Computed values

| Compound | Symmetry | System | Theory | Remark | Result | observed |
|---|---|---|---|---|---|---|
| Br₄In₃Tl | Pmm2 | - | a fit to the RPA's screening (on r2SCAN's bands) | - | inverse screening length 1.13 Å⁻¹ | - |
| AlBV | Cmcm | - | rev-vdW-DF2 | - | density of states within about 0.2 eV of the Fermi energy 0.635 states/eV per atom | - |
| Fe₂O₂(OH)Cl·H₂O | P2₁ | - | PBE | - | largest local moment 3.27 μ_B; volume magnetization μ0M 0.00 T; energy of the lowest non-ferromagnetic order relative to the ferromagnetic state -498 meV per magnetic atom | - |
| In₂Li | F-43m | - | r2SCAN | - | net magnetic moment μ 0.00 Bohr magnetons per atom | - |
| MoNbSi₄ | Cmmm | - | PBEsol | without LO-TO splitting | highest-frequency Γ mode without LO–TO splitting 392 1/cm | - |
| Cd2Zn2S3Se | P3m1 | +1.5% uniaxial strain along [0001] | HSE06@PBE | - | computed Eg 2.10 eV | - |
| Bi3CuO4Br2 | Amm2 | - | r2SCANh | - | computed Eg 0.76 eV | - |
| AsO₅Ta | Pnma | V_O⁰, μ_O at the O-rich limit | r2SCAN | - | energy of formation 2.27 eV | - |
| zinc-blende GaSb | F-43m | - | r2SCAN | - | volume 28.9 Å^3/atom | - |
| Se₄SrY₂ | P2/m | - | HSE06 | - | computed Eg 2.05 eV | - |
| Co₂Si₂Y | I4/mmm | - | PBEsol | - | mass density 6.143 g cm⁻³; average nearest-neighbor distance ⟨dNN⟩ 2.395 Å; cell length a 3.834 Å; unit-cell parameter c 9.672 Å; ⟨dNN⟩ (Si site, 4-fold coordination) 2.248 Å | a = 3.888, c = 9.734 Å (powder, X-ray diffraction) |
| GaO₃Pr | Pnma | - | r2SCAN | - | mass density 7.34 g cm⁻³; energy relative to competing phases -11 meV/atom | density 7.399 g/cm³ (perovskite, from unit-cell volume) |
| Tc2Al2Ge | P-3m1 | - | r2SCAN | - | largest local moment 0.42 μ_B; volume magnetization μ0M 0.14 T; abs((N_↑ − N_↓)/(N_↑ + N_↓)) at EF 42 %; energy of the lowest non-ferromagnetic order relative to the ferromagnetic state 9 meV per magnetic atom | - |
| K2P3 | Fmmm | - | r2SCAN | - | mass density 1.98 g cm⁻³; energy relative to competing phases -36 meV/atom; atomisation energy per atom 2.94 eV atom⁻¹ | - |
| LiCuFe4O8 | C2/m | - | r2SCAN | - | volume 10.0 Å^3/atom | - |
| Cu3TaTe4 | P-43m | - | r2SCAN | - | mass density 6.91 g cm⁻³; energy relative to competing phases -91 meV/atom; atomisation energy per atom 3.92 eV atom⁻¹ | - |